- O6SrTeV in P-31c: r2SCAN elastic shear modulus 44.9 GPa, elastic modulus 118 GPa, ν 0.31, density 4.87 g/cm³, hydrostatic bulk modulus 92.4 GPa, A^U 1.6
- Ag2PdPt in P6_3/mmc: r2SCAN elastic shear modulus 53.3 GPa, elastic modulus 144 GPa, ν 0.35, density 13.4 g/cm³, hydrostatic bulk modulus 162 GPa, A^U 0.68
- α-cristobalite O2Si: r2SCAN elastic shear modulus 42.7 GPa, elastic modulus 65.4 GPa, ν -0.23, density 2.32 g/cm³, hydrostatic bulk modulus 14.5 GPa, A^U 1.3; vs observed: shear modulus = 39.1 GPa (α-cristobalite, 298 K, Voigt-Reuss-Hill average), Young's modulus = 65.2 GPa (single crystal, Brillouin scattering), Poisson's ratio = -0.164 (single crystal, Brillouin scattering), density = 2.3 g/cm³ (low cristobalite, 296 K), bulk modulus = 16.4 GPa (α-cristobalite, 298 K, adiabatic)
- MnRuAs in P-62m: r2SCAN elastic shear modulus 74 GPa, elastic modulus 195 GPa
- La2ZrAu3Al4 in P-4m2: r2SCAN elastic shear modulus 37.1 GPa, elastic modulus 98.5 GPa, ν 0.33, density 8.19 g/cm³, hydrostatic bulk modulus 95.2 GPa, A^U 0.04
- MgIn2Se2S2 in R-3m: r2SCAN+rVV10 elastic shear modulus 16.6 GPa, elastic modulus 43.0 GPa, ν 0.30, density 4.43 g/cm³, hydrostatic bulk modulus 33.4 GPa, A^U 1.3
- CrMnSi4 in P6_222: r2SCAN elastic shear modulus 97 GPa, elastic modulus 250 GPa
- BaLaRh4 in F-43m: r2SCAN elastic shear modulus 38 GPa, elastic modulus 102 GPa
- BaInPt in C2/m: r2SCAN elastic shear modulus 17.0 GPa, elastic modulus 44.2 GPa, ν 0.30, density 8.46 g/cm³, hydrostatic bulk modulus 34.5 GPa, A^U 2.0
- V4W3Cr2 in C2/m: r2SCAN elastic shear modulus 75.0 GPa, elastic modulus 205 GPa, ν 0.36, density 11.6 g/cm³, hydrostatic bulk modulus 251 GPa, A^U 0.84
- Co2ReW in Amm2: r2SCAN elastic shear modulus 71 GPa, elastic modulus 195 GPa
- AlHf3Sb2Zr3 in P-62m: r2SCAN elastic shear modulus 62.8 GPa, elastic modulus 160 GPa, ν 0.27, density 9.14 g/cm³, hydrostatic bulk modulus 116 GPa, A^U 0.24
- kappa-phase CoHf9W4: r2SCAN elastic shear modulus 60.6 GPa, elastic modulus 161 GPa, ν 0.33, density 14.5 g/cm³, hydrostatic bulk modulus 153 GPa, A^U 0.02
- GeS4Sr2 in Ama2: r2SCAN+rVV10 elastic shear modulus 20.9 GPa, elastic modulus 53.4 GPa, ν 0.28, density 3.51 g/cm³, hydrostatic bulk modulus 39.0 GPa, A^U 0.16; vs observed: GeS4Sr2 (monoclinic, P21/m): density = 3.51 g/cm³
- half-Heusler FeTeZr: r2SCAN elastic shear modulus 81.8 GPa, elastic modulus 207 GPa, ν 0.27, density 8.21 g/cm³, hydrostatic bulk modulus 148 GPa, A^U 0.40
- Hf3Co2In3 in P-62m: r2SCAN elastic shear modulus 69.4 GPa, elastic modulus 175 GPa, ν 0.26, density 11.2 g/cm³, hydrostatic bulk modulus 123 GPa, A^U 0.16
- Ni3Si in Pmmn: r2SCAN elastic shear modulus 44.0 GPa, elastic modulus 125 GPa, ν 0.41, density 8.13 g/cm³, hydrostatic bulk modulus 240 GPa, A^U 22; vs observed: Ni3Si (Pm-3m): Young's modulus = 139.3 GPa, density = 7.91 g/cm³ (X-ray)
- half-Heusler NiSiTi: r2SCAN elastic shear modulus 105 GPa, elastic modulus 261 GPa
- Pd5Tl3 in Cmcm: r2SCAN elastic shear modulus 31 GPa, elastic modulus 87 GPa
- Ba3Ge4Pd2 in C2/m: r2SCAN elastic shear modulus 26.3 GPa, elastic modulus 67.8 GPa, ν 0.29, density 6.21 g/cm³, hydrostatic bulk modulus 52.4 GPa, A^U 0.32
- AgGaS2 in Fd-3m: r2SCAN elastic shear modulus 37 GPa, elastic modulus 98 GPa; vs observed: AgGaS2 (I-42d): shear modulus = 19 GPa, Young's modulus = 52 GPa
- Ga2Ge2InRhSc3 in Amm2: r2SCAN elastic shear modulus 65.9 GPa, elastic modulus 164 GPa, ν 0.24, density 6.51 g/cm³, hydrostatic bulk modulus 106 GPa, A^U 0.17
- BaCr2MnO8 in P-3m1: r2SCAN+U elastic shear modulus 24.2 GPa, elastic modulus 64.3 GPa, ν 0.33, density 3.70 g/cm³, hydrostatic bulk modulus 60.8 GPa, A^U 0.82
- Ba6CuO24Sn8Sr in Amm2: PBEsol elastic shear modulus 83 GPa, elastic modulus 210 GPa